{"formula": "F-43m SiGe(110) on Pnma Sb2Se3(101)", "xc": "r2SCAN+rVV10", "work of separation (WoS) [J m⁻²]": 1.03, "shortest interfacial contact distance [Å]": 2.34, "interface dipole barrier [eV]": -0.08}
{"formula": "Sc₂AuSe", "sg": "R3̄m", "xc": "r2SCAN meta-GGA", "450 nm reflectance [%]": 34, "550 nm reflectance [%]": 45, "633 nm reflectance [%]": 49, "650 nm reflectance [%]": 47}
{"formula": "BaMg2S3", "sg": "Cmcm", "xc": "r2SCAN+rVV10", "volume per atom [A^3/atom]": 22.7}
{"formula": "Li (110) (Im3̄m) on top of InGaP₂ (100) (P4̄m2) [zincblende (110)]", "xc": "r2SCAN+rVV10", "shortest interfacial contact distance [Å]": 2.32, "interface dipole barrier [eV]": -0.77}
{"formula": "Sc₃PtNi₂", "sg": "P4/mmm", "xc": "GGA-PBEsol", "ΔEf [eV/atom]": -0.74}
{"formula": "K₂MgNb₂O₄F₆", "sg": "Fmm2", "xc": "r2SCAN+rVV10", "K0 [GPa]": 69}
{"formula": "YMnGe(100) surface", "sg": "Pnma", "case": "top layer Y, then Mn", "xc": "r2SCAN meta-GGA", "work function [eV]": 2.66}
{"formula": "Ba2Au", "sg": "Fm-3m", "xc": "HSE06 hybrid DFT", "DOS within ~0.2 eV of EF [states/eV per atom]": 1.140, "Fermi-surface average of vF [10⁵ m/s]": 4.043, "elastic stiffness constant C11 [GPa]": 39.96, "elastic stiffness constant C12 [GPa]": 8.30, "elastic stiffness constant C44 [GPa]": -0.44}
{"formula": "SrCo₂Al₉", "sg": "P6/mmm", "xc": "WC", "DOS within ~0.4 eV of EF [states/eV per atom]": 0.205}
{"formula": "Sr₃Al₂O₆", "sg": "I4/mmm", "xc": "r2SCAN meta-GGA", "per-axis rms displacement of Sr atoms from equilibrium at 298 K [Å]": 0.069, "per-axis rms displacement of Al atoms from equilibrium at 298 K [Å]": 0.062, "per-axis rms displacement of O atoms from equilibrium at 298 K [Å]": 0.077}
{"formula": "Ca₄BiNTe", "sg": "Cmcm", "xc": "HSE06 hybrid DFT", "calculated energy band gap [eV]": 1.31}
{"formula": "YPd₇As₂", "sg": "I4/mmm", "xc": "r2SCAN meta-GGA", "Re(ε) at 633 nm": 3.9, "dielectric loss factor ε″ at 633 nm wavelength": 25}
{"formula": "Sr₈Zn₄Ta₃SbO₂₀F₄", "sg": "P1", "xc": "a hybrid's calculation of manganese's light (HSE06 ΔSCF on r2SCAN+U's structure, scaled to measurement)", "Mn²⁺ photoluminescence (PL) energy [eV]": 1.67}
{"formula": "diamond cubic Si", "case": "interstitial Ni atom complexed with a substitutional N atom", "xc": "r2SCAN meta-GGA", "remark": "the host may rearrange around N_Si–Ni_i(0); the host may rearrange around N_Si–Ni_i(-1)", "ε(0/-) − Ev [eV]": 0.30}
{"formula": "ScVGe", "sg": "I4/mmm", "xc": "r2SCAN meta-GGA", "elastic modulus c11 [GPa]": 126, "elastic modulus c12 [GPa]": 83.2, "elastic modulus c13 [GPa]": 63.3, "elastic modulus c33 [GPa]": 216, "elastic modulus c44 [GPa]": 74.7, "elastic modulus c66 [GPa]": 102}
{"formula": "SnS on MoTe2", "xc": "r2SCAN+rVV10 with HSE06 band edges", "remark": "this method failed a lab check: barrier for holes", "VBO (bottom layer − the top layer) [eV]": 0.017}
{"formula": "Li₃H₃N₂", "sg": "Pm", "xc": "N12", "lowest optical phonon frequency at Γ (imaginary shown as negative) [cm-1]": -227.6, "mean high-frequency relative permittivity": 3.255, "isotropically averaged refractive index n(λ → ∞)": 1.804}
{"formula": "C₂₈H₂₄CoN₆O₈", "sg": "P1̄", "xc": "r2SCAN+rVV10", "conduction-band density-of-states effective mass [m_e]": 6.6, "conduction-band effective DOS at 300 K [cm⁻³]": 4.2e+20, "energy distance to the next-lowest conduction band with the same spin orientation [eV]": 0.03, "ΔE from CBM to opposite-spin CBM [eV]": 0.09, "hole density-of-states effective mass [m_e]": 12, "valence-band effective DOS at 300 K [cm⁻³]": 9.9e+20}
{"formula": "Sr3LaMn2W2O12", "sg": "P1", "case": "at 600 K", "xc": "r2SCAN+U", "cubic anharmonic force as a percentage of the harmonic force at classical thermal displacements": 24, "Γ_4ph as a percentage of Γ_total for heat-carrying phonons": 12, "coherences' conductivity κC as a percentage of total lattice thermal conductivity": 39}
{"formula": "Ba₂PdHfO₆", "sg": "Fm3̄m", "xc": "r2SCAN shifted to the HSE06 gap", "n∞": 2.35, "clamped-ion dielectric permittivity ε(∞)": 5.52, "n(589 nm)": 2.48, "Abbe number": 12, "optical absorption edge at 1 μm⁻¹ (direct transitions only) [eV]": 2.98, "calculated onset energy in excess of the band gap Eg [eV]": 0.09}
{"formula": "VGeSi", "sg": "I4mm", "xc": "DFT-LDA", "lowest optical phonon frequency at Γ (imaginary shown as negative) [cm-1]": 221.6}
{"formula": "β-Li₃VO₄", "case": "calculated at 300 K", "xc": "r2SCAN meta-GGA", "cubic anharmonic force as a percentage of the harmonic force at classical thermal displacements": 18, "Γ_4ph as a percentage of Γ_total for heat-carrying phonons": 7, "coherences' conductivity κC as a percentage of total lattice thermal conductivity": 3}
{"formula": "La₆InGe₂", "sg": "P6̄2m", "case": "at the lattice parameters of La₆InSn₂", "xc": "GGA-PBEsol", "DOS within ~0.2 eV of EF [states/eV per atom]": 1.205}
{"formula": "CaCu5-type YFe5", "sg": "P6/mmm", "case": "double counting: fixed, kelvin: 600", "xc": "r2SCAN+DMFT at 600 K with a fixed double counting", "magnetic-ion character at the poorer band edge in DMFT, set to 0 if gapless or if a wide band determines the gap [%]": 0.00}
{"formula": "BaYb₂NiO₅", "sg": "Immm", "xc": "r2SCAN+U", "number of electrons in occupied 5p states per Ba atom": 5.8, "occupied Ba 5p band centre relative to the VBM [eV]": -11.83, "number of electrons in occupied 5d states per Yb atom": 1.2, "occupied Yb 5d band centre relative to the VBM [eV]": -3.32, "number of electrons in occupied 4f states per Yb atom": 13.1, "occupied Yb 4f band centre relative to the VBM [eV]": -1.81}
{"formula": "CrF₄(110) surface", "sg": "C2/c", "case": "top layer F, then F, F, F, F and F", "xc": "r2SCAN+U+rVV10", "Δz of surface F (positive away from the slab center) [Å]": 0.02}
{"formula": "V2Mn4GeSi", "sg": "I4mm", "xc": "r2SCAN meta-GGA", "remark": "doubtful", "net magnetic moment μ [μB/atom]": 0.25}
{"formula": "KAs₄O₆Br", "sg": "P6/mmm", "case": "As 3d5/2 level", "xc": "HSE06 hybrid DFT", "electron binding energy with the valence band edge Ev taken as zero [eV]": 42.13}
{"formula": "Mg₃Au₂Ga₄", "sg": "C2/m", "xc": "r2SCAN meta-GGA", "spectral width of the hyperbolic regime [eV]": 0.00, "interband ε2 averaged over 800–2500 nm": 45}
{"formula": "C6H6IN", "sg": "P32", "xc": "r2SCAN+rVV10", "B/G ratio": 2.27, "longitudinal elastic wave velocity (vl) [km/s]": 2.80, "shear sound velocity [km/s]": 1.47, "average sound velocity [km/s]": 1.65, "Debye temperature [K]": 218, "κL,min [W/mK]": 0.63}
{"formula": "K₂CuP", "sg": "Cmcm", "case": "holes", "xc": "r2SCAN + spin-orbit coupling", "remark": "The undoped crystal's own electrons and holes change the coefficient by 10 μV/K or more up to 10¹⁸ per cm³ at 900 K, and the second set's often at heavier doping and lower temperature too. Those values hang on the gap, and on giving electrons and holes the same relaxation time. r2SCAN usually makes a gap too narrow. HSE06 gives these bands a gap of 1.88 eV", "maximum power factor per unit relaxation time (PF/τ) at 300 K [×10¹⁰ W/(m K² s)]": 10, "maximum power factor per unit relaxation time (PF/τ) at 600 K [×10¹⁰ W/(m K² s)]": 20, "maximum power factor per unit relaxation time (PF/τ) at 900 K [×10¹⁰ W/(m K² s)]": 27}
{"formula": "La3Ag3Bi4", "sg": "I-43d", "xc": "r2SCAN+rVV10", "elastic modulus c11 [GPa]": 109, "elastic modulus c12 [GPa]": 44.2, "elastic modulus c44 [GPa]": 38.6}